Calculated properties

According to DD-r2SCANH with spin-orbit coupling, KTa(BO3)2 in R-3, no. 148 has a calculated bandgap of 6.87 eV.
According to HSE, Y7FeI12 in R-3, no. 148 has a calculated bandgap of 0.44 eV.
According to HSE, Li4CrSbO6 in C2 has a calculated bandgap of 4.94 eV.
According to r²SCAN, ordered Zr0.75Ti0.25C in R-3m, no. 166 has a calculated bandgap of 0.00 eV.
According to HSE, InGa2AlO6 in R-3, no. 148 ((0001)-plane biaxial strain: +0.75%) has a calculated bandgap of 4.26 eV.
According to r²SCAN, Zr4W2Al3C3 in C2/c, no. 15 has a calculated bandgap of 0.00 eV.
At the GGA-PBEsol level, MgZnAl4O8 in Amm2, no. 38 shows a calculated bandgap of 4.01 eV.
Measurements on CaSnO3 (R-3) find a band gap of 4.4 eV (powder, optical absorption). At the DD-RSH-CAM level, CaSnO3 in R-3 shows a calculated bandgap of 6.17 eV.
At the HSE level, Hg3Nb2(SO4)F10 in Fdd2, no. 43 shows a calculated bandgap of 3.27 eV.
At the HSE level, GaGe3C3N in Pm, no. 6 shows a calculated bandgap of 2.87 eV.
According to BLYP, orthorhombic EuF3 has a calculated bandgap of 0.10 eV.
At the HSE12 level, InB3As4 in R3m, no. 160 (at 10 gigapascals) shows a calculated bandgap of 0.00 eV.
At the HSEsol level, SrMg8Hg16Cd7S32 in I-42m, no. 121 shows a calculated bandgap of 1.70 eV.
Experiment gives AlPO4 (phase not stated) an optical gap of 8.1 eV. According to HSE, AlPO4 in P-43m, no. 215 has a calculated bandgap of 6.93 eV.
At the r²SCAN level, Mn2ZnN in Cmcm, no. 63 shows a calculated bandgap of 0.00 eV.
At the HSE level, Cs2KYCl6 in P2_1/c, no. 14 shows a calculated bandgap of 6.75 eV.
Experiment gives TiNi (Pm-3m) a band gap of 0 eV (austenite, metallic, no gap). According to r²SCAN, B2 TiNi has a calculated bandgap of 0.00 eV.
At the HSE level, Hf4PtPd in P4/mmm (-2.4% uniaxial strain along [001]) shows a calculated bandgap of 0.00 eV.
According to r²SCAN, La9In3C2 in P-3m1, no. 164 has a calculated bandgap of 0.00 eV.
According to DD-PBE0, CdAl4Sb4Se in R3m, no. 160 has a calculated bandgap of 1.27 eV.
According to HSE, B3N2As in I-4m2, no. 119 has a calculated bandgap of 1.74 eV.
At the r2SCAN0 level, ordered Ge0.75Si0.25 in Pmma, no. 51 shows a calculated bandgap of 1.58 eV.
At the r²SCAN level, Y2Zn3Sn3 in Pmmm, no. 47 shows a calculated bandgap of 0.00 eV.
At the r2SCAN+rVV10 level, BaSn2Bi3 in Pmmn, no. 59 shows a calculated bandgap of 0.00 eV.
Experimentally, Ba2AlSbS5 (Pnma) has a band gap of 2.57 eV (powder, 295 K, diffuse reflectance). According to DD-r2SCANH with spin-orbit coupling, Ba2AlSbS5 in Pnma, no. 62 has a calculated bandgap of 3.80 eV.
According to r²SCAN, Mn2Rh3Ge in P6_3/mmc, no. 194 (at the lattice parameters of Mn2Co3Ge) has a calculated bandgap of 0.00 eV.
At the HSE level, K2Pt in Fm-3m, no. 225 shows a calculated bandgap of 2.24 eV.
At the r2SCANh level, La2PbTiO6 in R3 shows a calculated bandgap of 3.54 eV.
At the HSE level, CdPtF6 in R-3, no. 148 shows a calculated bandgap of 4.46 eV.
At the DD-r2SCANH level, SrCdSbH in P3m1 shows a calculated bandgap of 1.88 eV.
According to SCAN, LaFeSi3 in I4mm, no. 107 (ε_[110] = -1.5%, uniaxial) has a calculated bandgap of 0.00 eV.
According to HSE, Sc4GeN2S in P-6m2, no. 187 has a calculated bandgap of 0.00 eV.